First-principles data

Compound & Symmetry & Case & Method & Formation energy [eV/atom] & observed \\
\hline
rhombohedral NiCO3 & R-3c, #167 & - & vdW-DF-cx & -1.17 & formation enthalpy = -680 kJ/mol (298 K) \\
monoclinic Ga2TeSSe & Cc, #9 & - & GGA-PBEsol & -0.49 & - \\
B20 PtAl & P2_13, #198 & - & r2SCAN+rVV10, corrected for spin-orbit coupling & -1.06 & formation enthalpy = -199.9 kJ/mol (quoted from the de Boer and Pretorius compilations) \\
orthorhombic Ca2AlPN4 & Pmmn, #59 & - & HSE06 & -1.09 & - \\
rhombohedral Rh2Pt3 intermetallic & R-3m, #166 & - & r²SCAN & -0.01 & - \\
rhombohedral strontium europium telluride (SrEuTe2) & R-3m, #166 & - & r2SCAN+rVV10 & -2.00 & - \\
Co2CuGe3 & P63/mcm & - & r²SCAN & 0.02 & - \\
monoclinic Sr23HgSi8O40 & P2, #3 & - & r²SCAN & -3.14 & - \\
Cs2Pb2AsP & R3m & 1 + 1 superlattice & LAK & -0.43 & - \\
tetragonal potassium copper chloride (K2CuCl3) & I4/mmm, #139 & - & HSE06 & -1.45 & - \\
trigonal Fe2Pd3CuZn2Al4 & P-3m1, #164 & - & r²SCAN & -0.45 & - \\
trigonal thallium uranium oxide (Tl2UO6) & P321, #150 & - & r²SCAN & -1.80 & - \\